orthorhombic Sr2Si (Pnma), interstitial Li atom, Δμ at the growth limit of lowest defect ΔH_f by r²SCAN with HSE06 band edges -> ΔH_f (E_F = E_VBM + E_g/2) 0.53 eV
ordered GaSb0.5P0.5 (P-4m2), n-type carriers by HSE06+SOC -> absolute Seebeck coefficient S(T = 600 K) at doping level N = 1e+18 cm⁻³ -414 μV K⁻¹, absolute Seebeck coefficient S(T = 600 K) at doping level N = 1e+19 cm⁻³ -239 μV K⁻¹, absolute Seebeck coefficient S(T = 600 K) at doping level N = 1e+20 cm⁻³ -110 μV K⁻¹
InGaAl2P4 (Pmm2), neutral antisite In on the Ga sublattice, 64-atom supercell, referenced to the pure elements by PBEsol -> ΔE_f 0.47 eV
La2ZnTiO6 (P21/c), Se substituting for O (site 3 of 3), 1 in 24 by r²SCAN+rVV10 -> ΔE_sub 5.29 eV
ScZr3N4 (Pm-3m) by r²SCAN -> volumetric mass density 6.55 g/cm3, decomposition energy (negative if stable) 5 meV atom⁻¹, cohesion energy 7.05 eV atom⁻¹, electronic density of states at the Fermi level N(E_F) 0.28 per eV per atom
AgCuAlF6 (C2/c) by r²SCAN+U -> average Ag Bader charge 0.85 e, average Cu Bader charge 1.45 e, average Al Bader charge 2.63 e, average F Bader charge -0.82 e
Gd3WO6Cl3 (P63/m), temperature: 600 K by r²SCAN -> κ-weighted median phonon group velocity for transport along the most conductive direction 2.1 km/s, median lifetime of phonons carrying heat along the best-conducting direction 1.5 ps
SrCaCuSi3 (Fmmm) by r²SCAN -> EFG V_zz (Sr) -1.08 ×10²¹ V/m², quadrupole asymmetry parameter for strontium 0.18, magnitude of the Sr quadrupole coupling constant 7.95 MHz, max. NQR freq. (Sr) 1.32 MHz, EFG V_zz (Ca) 0.24 ×10²¹ V/m², quadrupole asymmetry parameter for calcium 0.17
Mo5SiP2 (Immm) by r²SCAN -> Drude plasma frequency 3.36 eV, Fermi velocity v_F (rms) 3.27 ×10⁵ m/s, ρλ 15.4 ×10⁻¹⁶ Ω m², ħω_p,min 2.31 eV, ω_p,max 3.96 eV, resistivity scaling figure of merit ρλ for the best axis 12.2 ×10⁻¹⁶ Ω m²
Zr4InN2 (Cmcm) by r²SCAN -> formation energy per atom -1.23 eV atom⁻¹
InRhPdZn (F-43m) by PBEsol -> formation energy per atom -0.47 eV atom⁻¹
Mg4SnB2 (C2/m) by r²SCAN -> volumetric mass density 3.37 g/cm3, decomposition energy (negative if stable) 57 meV atom⁻¹, cohesion energy 3.34 eV atom⁻¹, electronic density of states at the Fermi level N(E_F) 0.29 per eV per atom
K6Si2OS6 (P21/c) by r²SCAN+rVV10 -> convex hull distance ΔE_hull 0.0 meV atom⁻¹, cohesion energy 3.99 eV atom⁻¹, volumetric mass density 2.14 g/cm3
LaAgZn2Al (Imm2) by r²SCAN -> L* 80, a* -2, CIELAB b* 5, C* (CIELAB color) 6
LiBa3Cu2Se2SF3 (Pmmn), (201) slab by r²SCAN -> surface ionization energy 3.54 eV
Ag8SF6 (R-3) by HSE06+SOC -> Seebeck coefficient S of the undoped material at 600 K -616 μV K⁻¹, Seebeck coefficient S of the undoped material at 900 K -449 μV K⁻¹
Ca2CuP2 (C2/m) by r²SCAN -> elastic tensor component C44 46.7 GPa, elastic tensor component C55 61.3 GPa, elastic tensor component C66 30.3 GPa, elastic tensor component C15 -19.5 GPa, elastic tensor component C25 -2.9 GPa, elastic tensor component C35 -6.2 GPa
defect chalcopyrite CdGa2Se4 by r²SCAN+rVV10 (remark: without LO-TO splitting) -> maximum zone-center phonon frequency (no LO-TO splitting) 259 cm⁻¹ [expt.: highest zone-centre phonon = 257 cm⁻¹ (single crystal, room-temperature Raman)]
CsRb2AlAs2 (Ibam) by r²SCAN+rVV10 -> convex hull distance ΔE_hull 36 meV atom⁻¹, cohesion energy 2.68 eV atom⁻¹, volumetric mass density 3.79 g/cm3
LaPt4Ga (P-6m2) by r²SCAN (remark: metallic, and in good metals electrons carry most of the heat) -> ratio of bulk modulus to shear modulus 4.30, speed of longitudinal sound waves 3.93 km/s, transverse wave speed c_T 1.66 km/s, mean sound velocity v_m 1.87 km/s, Debye temperature T_D 210 K, minimum phonon thermal conductivity 0.57 W/(m K)
ZnAlSiAsTe3 (Cm), (111) surface by r²SCAN -> surface energy 0.42 J m-2
amorphous Fe–Mo–B alloy (70 at.% Fe, 12 at.% Mo and 18 at.% B) by r²SCAN (remark: a learned potential made the glass) -> specific mass 7.80 g/cm3
BaCoRuGe2 (I-4m2), Mössbauer hyperfine parameters of 99Ru by r²SCAN -> δ_IS (Ru, rel. to Ru metal) -0.38 mm/s, ruthenium nuclear quadrupole coupling e²Qq 0.24 mm/s, EFG V_zz (Ru) 3.07 ×10²¹ V/m², quadrupole asymmetry parameter for ruthenium 0.09
amorphous bismuth tellurium oxide (Te/(Bi+Te) = 0.45) by r²SCAN+rVV10 (remark: a learned potential made the glass) -> specific mass 7.26 g/cm3